DFT results

r²SCAN+rVV10 gives Fr2NaBiI6 (No. 225) a theoretical minimum vertical gap between the valence and conduction bands of 2.84 eV, a theoretical Eg (with SOC) of 1.91 eV and a theoretical minimum direct band gap with spin-orbit coupling of 1.91 eV.

r²SCAN+U predicts that RbMgFeF6 (No. 74) has a theoretical minimum vertical gap between the valence and conduction bands of 3.80 eV.

HSE06 gives Fr3MgH5 (I4/mcm) a theoretical minimum vertical gap between the valence and conduction bands of 3.13 eV, a theoretical Eg (with SOC) of 3.11 eV and a theoretical minimum direct band gap with spin-orbit coupling of 3.11 eV.

r²SCAN+rVV10 gives C12H15FN2O4 (No. 5) a theoretical minimum vertical gap between the valence and conduction bands of 3.54 eV.

r²SCAN+rVV10 gives LiCdAl3As4 (No. 215) a theoretical minimum vertical gap between the valence and conduction bands of 1.72 eV.

HSE06 predicts that BeAl2TiO6 (No. 62) has a theoretical minimum vertical gap between the valence and conduction bands of 5.19 eV.

HSE06 predicts that CdZn5Se3S3 (No. 1) has a theoretical minimum vertical gap between the valence and conduction bands of 2.52 eV, a theoretical density of 4.77 g/cm3 and an energy above the convex hull of competing phases of 16 meV per atom.

HSE06 predicts that RbNp2Br7 (No. 65) has a theoretical minimum vertical gap between the valence and conduction bands of 3.42 eV.

HSE06 predicts that Cs5AmO6 (No. 12) has a theoretical minimum vertical gap between the valence and conduction bands of 1.98 eV.

HSE06 predicts that lithium manganese hydroxyphosphate (LiMn(PO4)(OH)) (No. 2) has a theoretical minimum vertical gap between the valence and conduction bands of 2.63 eV.

HSE06 predicts that Cs2TiI2Cl4 (No. 139) has a theoretical minimum vertical gap between the valence and conduction bands of 2.39 eV, a theoretical Eg (with SOC) of 2.09 eV and a theoretical minimum direct band gap with spin-orbit coupling of 2.14 eV.

r²SCAN predicts that Sr3In(BO3)3 (No. 148) has a theoretical minimum vertical gap between the valence and conduction bands of 4.65 eV.

HSE06 gives C4H14Cl2NO8Sm (P21) (remark: 4f levels left out) a theoretical minimum vertical gap between the valence and conduction bands of 6.49 eV.

HSE06 gives Ba3NiRuIrO9 (No. 164) a theoretical minimum vertical gap between the valence and conduction bands of 1.13 eV.

GW (G0W0 from r²SCAN) gives ScSbSe3 (No. 160) a theoretical minimum vertical gap between the valence and conduction bands of 1.31 eV, a quasi-particle pole strength at the valence band top of 0.76, a Z factor at the conduction band edge of 0.78, a theoretical Eg (with SOC) of 1.06 eV and a theoretical minimum direct band gap with spin-orbit coupling of 1.06 eV.

HSE06 gives K2LiNpS4 (No. 10) a theoretical minimum vertical gap between the valence and conduction bands of 1.72 eV.

In the lab, Cs2NaFeCl6 (Fm-3m) shows an optical gap of 2.48 eV (at 90 K, by optical absorption, on a single crystal). LDA predicts that double perovskite cesium sodium iron chloride (No. 225) has a theoretical minimum vertical gap between the valence and conduction bands of 0.40 eV.

HSE06 predicts that AgCd2AlSe4 (I-42m) has a theoretical minimum vertical gap between the valence and conduction bands of 1.85 eV.

G0W0 from r²SCAN gives tetragonal barium tungsten oxide (r2SCAN-optimized structure) a theoretical minimum vertical gap between the valence and conduction bands of 7.45 eV.

HSE06 gives Rb2KAgO (No. 123) a theoretical minimum vertical gap between the valence and conduction bands of 1.16 eV and a theoretical Eg (with SOC) of 1.07 eV.

Experimentally, PbSe (rocksalt, Fm-3m) has a smallest direct gap of 0.29 eV (300 K). HSE06 gives PbSe (Cmcm) a theoretical minimum vertical gap between the valence and conduction bands of 1.27 eV.

HSE06 predicts that MgAs2Se4 (R-3m) has a theoretical minimum vertical gap between the valence and conduction bands of 1.20 eV and a theoretical Eg (with SOC) of 1.11 eV.

HSE06 predicts that GdSb2O4Cl (No. 123) has a theoretical minimum vertical gap between the valence and conduction bands of 2.47 eV and a theoretical Eg (with SOC) of 1.63 eV.

HSE06 gives TlNpBr4 (No. 15) a theoretical minimum vertical gap between the valence and conduction bands of 2.95 eV.